Simulation summary

r2SCAN + spin-orbit coupling gives VMg2NaF8 (space group Cmmm) a magnetization due to electron spin of 0.17 T.
r2SCAN + spin-orbit coupling gives V4PdSe8 (space group F-43m) a magnetization due to electron spin of 0.30 T.
r2SCAN + spin-orbit coupling predicts that γ′-Ni4N has a magnetization due to electron spin of 0.18 T.
r2SCAN + spin-orbit coupling gives Pd5Co3 (space group Cmmm) a magnetization due to electron spin of 0.83 T.
r2SCAN + spin-orbit coupling predicts that RuCoMnV (space group F-43m) has a magnetization due to electron spin of 1.13 T.
r2SCAN + spin-orbit coupling predicts that Co8V5 (space group R-3m) has a magnetization due to electron spin of 0.73 T.
r2SCAN + spin-orbit coupling gives Rh2RuNi (space group P4/mmm) a magnetization due to electron spin of 0.27 T.
r2SCAN + spin-orbit coupling gives Pt6IrCo5 (space group Immm) a magnetization due to electron spin of 0.95 T.
r2SCAN + spin-orbit coupling gives Co2Fe3Y (space group P6/mmm) a magnetization due to electron spin of 1.45 T.
r2SCAN + spin-orbit coupling gives La2Ni7 (space group R-3m) a magnetization due to electron spin of 0.12 T. When La2Ni7 (P63/mmc) is measured, the saturation moment per atom is 0.06778 μB (polycrystal, in a saturating field, 5 K, magnetisation to 9 T).
r2SCAN + spin-orbit coupling gives CoNi2B (space group Cmcm) a magnetization due to electron spin of 0.64 T.
r2SCAN + spin-orbit coupling predicts that IrFeHf (space group Imma) has a magnetization due to electron spin of 0.65 T.
r2SCAN + spin-orbit coupling gives Ni5Co5Y2 (space group Pmmm) a magnetization due to electron spin of 0.73 T.
r2SCAN + spin-orbit coupling predicts that Zn2Pt4Ni3 (space group C2/m) has a magnetization due to electron spin of 0.26 T.
r2SCAN + spin-orbit coupling gives B20 CrSi a magnetization due to electron spin of 0.28 T.
r2SCAN + spin-orbit coupling gives PtCo3Mn4 (space group Pmmm) a magnetization due to electron spin of 2.00 T.